First-principles data

Q: What does SevenNet-0 (machine-learned potential) give for MgNb₃Ir₂NiIn₂ (Amm2, orthorhombic) (remark: without LO-TO splitting)?
A: The highest-frequency Γ mode without LO–TO splitting is 300 cm⁻¹.

Q: What does r2SCAN+rVV10 give for the (10-11) surface of KBiSe2 (R-3m) (ending in half a plane of K over Se)?
A: The surface formation energy is 0.48 J/m^2.

Task: estimate the PET-OMat-S (machine-learned potential) result for Zn₇S₃Te₄ (Imm2, orthorhombic) ([001], [100] shear strain component = +4.5%).
Answer: frequency of the lowest Γ-point optical mode (negative values denote imaginary frequencies) 36.05 cm⁻¹

When undoped SiC (15R, R3m) is measured, the band gap is 3.0 eV (indirect).
Q: What does GGA-PBEsol give for Ir_Si (site 2 of 5) in 15R-SiC (substituted fraction x = 1/20) (remark: doubtful)?
A: The computed maximum gap around the Fermi energy is 0.490 eV.

Task: estimate the r²SCAN result for Rb₂Cu₅Te₅ (Cmcm, orthorhombic).
Answer: heat of formation -0.43 eV/atom

Task: estimate the GGA-PBEsol result for La3As2O (Immm).
Answer: frequency of the lowest Γ-point optical mode (negative values denote imaginary frequencies) -98.25 cm⁻¹

Q: What does r²SCAN give for HfMnRhPt (I4̄m2, tetragonal)?
A: The 5d-projected local density of states at the Fermi level per eV per hafnium atom is 0.52, the 3d-projected local density of states at the Fermi level per eV per manganese atom is 0.20, the 4d-projected local density of states at the Fermi level per eV per rhodium atom is 0.37 and the 5d-projected local density of states at the Fermi level per eV per platinum atom is 0.21.

Q: What does r2SCAN+rVV10 give for a (110) slab of CsSbS₂ (P2₁/c, monoclinic) (top layer Cs, then S)?
A: The Cs surface-atom displacement along the outward normal, referenced to the slab center is -0.18 Å.

Task: estimate the r²SCAN result for HfNbCAs (P63mc).
Answer: Fermi-level density of states 0.16 per eV per atom

Q: What does r²SCAN give for Y₁₀RuAl₃ (P6₃/mmc, hexagonal)?
A: The bare plasma frequency ωpl is 1.54 eV, the rms Fermi velocity ⟨v_F²⟩^(1/2) is 1.80 ×10⁵ m/s, the product of resistivity and mean free path is 41.3 ×10⁻¹⁶ Ω m², the lowest plasma frequency ωp is 1.33 eV, the plasma frequency along the direction where it is highest is 1.64 eV and the product of resistivity and electron mean free path along the most favourable axis is 37.2 ×10⁻¹⁶ Ω m².

Q: What does r²SCAN give for RbPO3 (Cmcm)?
A: The number of 4p electrons per rubidium atom in filled states is 6.0, the rubidium 4p band centre (filled states only, valence band top at zero) is -8.38 eV, the number of 3p electrons per phosphorus atom in filled states is 1.1, the phosphorus 3p band centre (filled states only, valence band top at zero) is -5.50 eV, the number of 2p electrons per oxygen atom in filled states is 5.0 and the oxygen 2p band centre (filled states only, valence band top at zero) is -2.61 eV.

Task: estimate the r2SCAN+rVV10 with HSE06 band edges result for V_Cd in Mg₂Cd₃TeS₄ (I4̄m2, tetragonal) (crystallographic site 4e, x/a = 0, y/b = 0, z/c = 0.19) (remark: further charges may be stable).
Answer: (-2/-1) thermodynamic transition level above the valence band edge 1.27 eV and (-2/-1) thermodynamic transition level below the conduction band edge 0.50 eV

Q: What does r²SCAN give for RbNi₂In₉ (P6/mmm, hexagonal)?
A: The magnetic moment is 0.00 Bohr magnetons per atom.

Task: estimate the r²SCAN result for Sr₃CaCu₂O₆ (Cm, monoclinic) (remark: without LO-TO splitting).
Answer: highest-frequency Γ mode without LO–TO splitting 561 cm⁻¹

Task: estimate the r2SCAN+rVV10 result for an Au (111)/SrS (100) stack (remark: this method failed a lab check: work of separation).
Answer: work of separation W_sep 0.878 J/m^2

Task: estimate the r2SCAN+rVV10 result for Fm-3m BaO(100) on F-43m BN(100).
Answer: work of separation W_sep 2.36 J/m^2, minimum atom–atom distance between film and substrate 1.39 Å and dipole potential step across the interface -3.31 eV

Task: estimate the HSE result for Zn₃TeO₆ (R3̄, rhombohedral).
Answer: computed min. direct gap 3.51 eV, bandgap calculated with spin–orbit coupling (SOC) 3.34 eV and computed direct band gap with SOC 3.51 eV

Q: What does r²SCAN give for La₄RuSn₈ (Pmm2, orthorhombic)?
A: The number of 5s electrons per tin atom in filled states is 1.4, the occupied Sn 5s band centre relative to EF is -7.03 eV, the number of 5p electrons per tin atom in filled states is 2.6 and the occupied Sn 5p band centre relative to EF is -2.10 eV.

When Zr (P63/mmc) is measured, the longitudinal speed of sound is 4.698 km/s (polycrystal, ultrasonic interferometry), the transverse speed of sound is 2250 m/s (hexagonal, 298 K) and the Debye temperature is 291 K (α (hcp)).
Task: estimate the PBE+D3 result for α-Zr.
Answer: compressional wave velocity vp 4.64 km s⁻¹, S-wave velocity VS 2.26 km s⁻¹ and Debye temperature TD 267 K

Task: estimate the rVV10 result for VMoSSe₃ (P3m1, trigonal).
Answer: heat of formation -0.70 eV/atom

Q: What does r²SCAN give for Ti2RuIr2GeSi (I212121)?
A: The computed min. direct gap is 0.54 eV.

Q: What does HSE give for yuanjiangite (AuSn)?
A: The frequency of the lowest Γ-point optical mode (negative values denote imaginary frequencies) is 52.26 cm⁻¹.

Q: What does r2SCAN+rVV10 give for Cs₂LiScCl₆ (R3̄m, rhombohedral)?
A: The root-mean-square displacement of chlorine along the c axis at 298 K is 0.141 Å and the rms displacement of Cl perpendicular to c at 298 K is 0.141 Å.

Task: estimate the HSE result for K₂YSbTe₄ (P2/m, monoclinic).
Answer: computed min. direct gap 1.82 eV, bandgap calculated with spin–orbit coupling (SOC) 1.61 eV and computed direct band gap with SOC 1.61 eV